First-principles data

K2TlCeBr6 (P21/c) | r²SCAN+U | sizes of spin moments (with spin-orbit coupling, Ce) 1.00 μB | net spin moment (with spin-orbit coupling) 0.99 μB per formula unit
AgZn2InTe4 (I-42m), temperature: 300 K | r²SCAN+rVV10 | median free path (heat carriers) 95 nm | median speed (heat carriers) 1.6 km/s | median lifetime (heat carriers) 61 ps
film of Bi2Te3(0001) (R-3m) on DyCl3(010) (Cmcm) | r²SCAN+rVV10 with HSE06 band edges (remark: 4f levels left out) | valence offset (film less substrate) 3.09 eV | conduction offset (film less substrate) -1.43 eV
Li7Mg5Ni4Ag2 (Cm), (001) biaxial strain, ε = -1% | GGA-PBEsol | density of states within about 0.4 eV of the Fermi level 0.410 states/eV per atom | energy relative to the unstrained cell 1.051 meV/atom | mean in-plane stress, positive in tension -1.117 GPa
BaMg2ZnSe4 (Cmcm) | r²SCAN+rVV10 | energy above hull 77 meV/atom | cohesive energy 3.77 eV/atom | density 4.90 g/cm³
C9H15NO2 (P1) | HSE06 | computed least direct gap 5.25 eV | computed band gap with spin-orbit coupling 5.25 eV
2H-WSe2 (P63/mmc) | HSE06+SOC | undoped conductivity over relaxation time (a, 900 K) 0.0027 ×10¹⁸ per Ω m s | undoped conductivity over relaxation time (c, 900 K) 0.0016 ×10¹⁸ per Ω m s
Ba2La2Cu2Se3S3 (Pm), (001) biaxial strain, ε = +3% | PET-MAD-S 1.6+D3(BJ) (machine-learned potential) | volume 29 Å³ per atom
InTeS (P21/c) | r²SCAN | reflectance at 589 nm 39.39 % | refractive index at 589 nm 3.490 | extinction coefficient at 589 nm 1.695 | refractive index at 193 nm 1.880 | extinction coefficient at 193 nm 1.942
Ru2Pt (Immm) | r²SCAN | resistivity at 300 K 10 μΩ cm
Sr2CuGaO3S (P4/nmm) | HSE06 | computed band gap 2.1 eV [measured: band gap 2.43 eV (powder, diffuse reflectance)]
Ga2Ge2O7 (C2/m) | SevenNet-0 (machine-learned potential) | formation energy -1.7 eV per atom
La6Al2SiS14 (P3) | r²SCAN | elastic constant (C11) 112 GPa | elastic constant (C12) 40.3 GPa | elastic constant (C13) 45.2 GPa | elastic constant (C33) 80.7 GPa | elastic constant (C44) 34.4 GPa | elastic constant (C14) 2.2 GPa
LuBi2O4I (P4/mmm) | r²SCAN | computed least direct gap 2.30 eV | computed band gap with spin-orbit coupling 1.38 eV
Re3Tc (P63/mmc) | r²SCAN | resistivity times mean free path along worst axis 6.79 ×10⁻¹⁶ Ω m²
red lead (Pb3O4) | r²SCAN+SOC | undoped conductivity over relaxation time (a, 900 K) 0.00089 ×10¹⁸ per Ω m s | undoped conductivity over relaxation time (c, 900 K) 0.00090 ×10¹⁸ per Ω m s
cubic K2MnF6 | r²SCAN+U | electrons per atom (filled shells, K 3p) 6.0 | band centre from the valence band top (filled shells, K 3p) -9.32 eV | electrons per atom (filled shells, Mn 3d) 4.6 | band centre from the valence band top (filled shells, Mn 3d) -3.05 eV | electrons per atom (filled shells, F 2p) 5.6 | band centre from the valence band top (filled shells, F 2p) -1.59 eV
NbVW (P4/nmm) | GGA-PBEsol | elastic constant C33 331.4 GPa | elastic constant C44 31.26 GPa | Drude plasma energy (mean over directions) 6.585 eV | Drude plasma energy (in the basal plane) 7.237 eV | Drude plasma energy (along c) 5.034 eV | resistivity times mean free path, ρλ (mean over directions) 5.978 10⁻¹⁶ Ω m²
AgZn6AlTe2S6 (Fmm2) | HSE06 | computed band gap 2.5 eV
I4/mcm Fe2B(101) on P6/mmm YSi2(10-10) | r²SCAN+rVV10 | work of separation 3.76 J/m² | shortest distance across 2.09 Å | contact potential -0.34 eV
SrLaY2Fe (P4/mmm) | r²SCAN | resistivity times mean free path along worst axis 69.2 ×10⁻¹⁶ Ω m²
Ag2Ga2Te3S (C2), electrons | HSE06+SOC | Seebeck coefficient at 600 K (doping 1e+18 per cm³) -323 μV/K | Seebeck coefficient at 600 K (doping 1e+19 per cm³) -147 μV/K | Seebeck coefficient at 600 K (doping 1e+20 per cm³) -55 μV/K
CaPt2GaSn (P4/nmm) | r²SCAN (remark: elastically unstable) | density 10 g/cm³
Sc2Ru5ZnSi2 (P4/mbm) | r²SCAN | mean Bader basin volume (Sc) 10.3 Å³ | mean Bader basin volume (Ru) 19.0 Å³ | mean Bader basin volume (Zn) 12.0 Å³ | mean Bader basin volume (Si) 10.2 Å³